Simulation summary

1. ZnTe [F-43m], at 2 GPa: PET-MAD-S 1.6 (machine-learned potential) V/N 27.4 A^3/atom [observed: ZnTe (F-43m) at ambient pressure: volume = 28.22 Å³/atom (diffraction)]
2. TlBa2CuO4 [P4/mmm, no. 123]: r²SCAN V/N 18.9 A^3/atom
3. MgMnNi4 [F-43m, no. 216]: r²SCAN crystallographic density D_x 7.01 g/cm^3, cohesive energy E_c 4.09 eV/atom, DOS at the Fermi level 0.737 per eV per atom
4. ScIr2Si2 [P4/nmm, no. 129]: r²SCAN heat of formation -1.03 eV/atom